Calculated properties

When K2BeGeTe4 (I-4, no. 82) ((001) in-plane biaxial strain of +1%) is calculated with r2SCAN meta-GGA, the lowest optical phonon frequency at Γ (imaginary shown as negative) is 36.01 cm⁻¹, the relative permittivity ε_r (electronic contribution, averaged over directions) is 6.788 and the directionally averaged long-wavelength refractive index is 2.605.
When YFe4Sb12 (Im-3, no. 204) is calculated with r2SCAN meta-GGA, the highest pure quadrupole resonance frequency of antimony is 67.3 MHz.
We ran r2SCAN meta-GGA on YMnCoP2 (I-4m2, no. 119) and found that its unscreened plasma energy of the conduction electrons is 3.84 eV, its minimum unscreened plasma energy over polarizations is 3.29 eV, its energy of the lowest plasmon mode is 19.29 eV, its solar absorptance of an opaque sample is 49 %, its visible transmittance T_vis at a film thickness of 10 nm is 31 % and its width of the hyperbolic region is 0.00 eV.
We ran r2SCAN meta-GGA on LaTeF (P-6m2, no. 187) and found that its θ_D from elastic constants is 280.7 K.
We ran r2SCAN meta-GGA on YAuO (P4/nmm, no. 129) and found that its imaginary dielectric function ε_2 (interband only) at 0.5 eV is 18, its imaginary dielectric function ε_2 (interband only) at 0.75 eV is 11, its imaginary dielectric function ε_2 (interband only) at 1 eV is 8.4, its imaginary dielectric function ε_2 (interband only) at 1.25 eV is 7.2, its imaginary dielectric function ε_2 (interband only) at 1.5 eV is 7.6 and its imaginary dielectric function ε_2 (interband only) at 2 eV is 23.
When a Li-on-Mg antisite defect (LiMg) in Li2Mg2(SO4)3 (Pbcn, no. 60) is calculated with r2SCAN with HSE06 band edges (remark: further charges may be stable), the N_unpaired (q = 0) is 1 and the N_unpaired (q = -1) is 0.00.
When PbBiFeTiO6 (Imm2, no. 44) is calculated with r2SCAN+U, the first-neighbor distance r(Ti–O) is 1.74 Å, the first-neighbor distance r(Fe–O) is 1.83 Å, the first-neighbor distance r(Bi–O) is 2.27 Å and the first-neighbor distance r(Pb–O) is 2.51 Å.
When Na2Li2ZnTeO6 (Fddd, no. 70) is calculated with r2SCAN meta-GGA, the crystal density is 4.44 g cm⁻³, the energy relative to competing phases is 44 meV atom⁻¹ and the E_coh is 3.92 eV atom⁻¹.
We ran r2SCAN+rVV10 on C8H13N3O5 (P21, no. 4) and found that its splitting of the top two valence bands is 0.00 eV.
We ran r2SCAN+rVV10 on Al2Si2O5(OH)4 (Cc, no. 9) and found that its lattice vibrational free energy at 50 K is 146 meV atom⁻¹, its lattice vibrational free energy at 100 K is 146 meV atom⁻¹, its lattice vibrational free energy at 200 K is 141 meV atom⁻¹, its lattice vibrational free energy at 298 K is 132 meV atom⁻¹, its lattice vibrational free energy at 600 K is 76 meV atom⁻¹ and its lattice vibrational free energy at 1000 K is -45 meV atom⁻¹.
We ran r2SCAN shifted to the HSE06 gap on RaPb2BrF5 (P4/nmm, no. 129) and found that its real part of the refractive index at 589 nm with the electric field perpendicular to c is 1.95 and its refractive index n_c at 589 nm is 1.90.
We ran r2SCAN meta-GGA on YFeSi2 (P21/m, no. 11) and found that its compression modulus is 103 GPa.
When YVO3 (C2/c, no. 15) is calculated with r2SCAN+U, the atomic volume is 11.4 Å³/atom. When YVO3 (Pnma) is measured, the volume is 11.14 Å³/atom (diffraction).
We ran r2SCAN meta-GGA on Pb7SnSe8 (Fm-3m, no. 225) ((001) in-plane biaxial strain of -0.5%) and found that its atomic volume is 28.9 Å³/atom.
When an In vacancy (VIn) in BaIn2O4 (P21/m, no. 11) (at (0.84, 0.25, 0.89) on a 2e lattice site) is calculated with r2SCAN with HSE06 band edges, the zero-phonon line for electron capture in charge state -2 is 1.88 eV, the d_FC (electron capture, initial charge state -2) is 0.94 eV, the ⟨ħω⟩ (e⁻ capture, initial q = -2) is 41 meV, the HR factor S, lower limit (e⁻ capture, charge state -2) is 22.8, the classical electron capture barrier ΔE_b (initial charge -2) is 0.23 eV and the luminescence band maximum for radiative capture of an electron by the defect with charge -2 is 0.94 eV.
We ran r2SCAN meta-GGA on Zr6InSn (P-6m2) and found that its real dielectric function ε_1(633 nm) is 0.40 and its imaginary part of the dielectric constant at a wavelength of 633 nm is 21.
We ran r2SCAN+rVV10 on Sc4Bi3As (Cmmm) (remark: metallic, and in good metals electrons carry most of the heat) and found that its Pugh ratio (K/G) is 1.73, its v_l is 4.17 km/s, its shear wave velocity is 2.38 km/s, its mean acoustic wave velocity is 2.65 km/s, its Debye temperature is 269 K and its κ_min is 0.58 W/(m·K).
We ran r2SCAN meta-GGA on HfMnSi (P-62m, no. 189) and found that its size of the spin moment per hafnium atom with spin-orbit interaction included is 0.25 μB, its size of the spin moment per manganese atom with spin-orbit interaction included is 3.10 μB and its total spin moment M_spin with spin–orbit coupling (SOC) is 2.65 μB per formula unit.
When the (001) surface of Fe4Al3Ge (P4/mmm) (ending in half a plane of Ge over Fe) is calculated with r2SCAN meta-GGA, the surface energy per unit area is 1.28 J m⁻².
When a film of tetragonal CdSnP2(110) on tetragonal ZnSnAs2(110) is calculated with r2SCAN+rVV10 with HSE06 band edges, the VBM of CdSnP2 relative to ZnSnAs2 is -0.432 eV and the CBM of CdSnP2 relative to ZnSnAs2 is 0.124 eV.
When K5Pr4Si4O16F (I-4, no. 82) is calculated with r2SCAN meta-GGA, the CBM effective mass is 1.00 mₑ.
When Mg5CoO6 (C2/m, no. 12) (evaluated at temperature T = 300 K) is calculated with r2SCAN+U, the lattice contribution to the thermal conductivity is 24 W/(m·K), the lattice thermal conductivity without isotope scattering is 25 W/(m·K), the κ_L at 100 nm grain size is 13 W/(m·K), the thermal diffusivity of the lattice is 7.2 mm²/s, the volumetric heat capacity at constant volume is 3.33 MJ/(m³ K) and the heat-capacity-weighted relative anharmonic linewidth (% of phonon frequency) is 0.91.
We ran r2SCAN with HSE06 band edges on a N interstitial (N_i) in orthorhombic magnesium germanium nitride and found that its zero-phonon line for electron capture in charge state +1 is 2.61 eV, its d_FC (electron capture, initial charge state +1) is 0.86 eV, its ⟨ħω⟩ (e⁻ capture, initial q = +1) is 121 meV, its HR factor S, lower limit (e⁻ capture, charge state +1) is 7.1, its classical electron capture barrier ΔE_b (initial charge +1) is 0.90 eV and its luminescence band maximum for radiative capture of an electron by the defect with charge +1 is 1.75 eV.
We ran r2SCAN meta-GGA on MgIn3 (P4/mmm, no. 123) and found that its G is 7.5 GPa, its modulus of elasticity in tension is 21.3 GPa, its transverse contraction ratio is 0.42, its crystal density is 6.24 g cm⁻³, its bulk modulus is 43.1 GPa and its universal anisotropy index A^U is 0.65.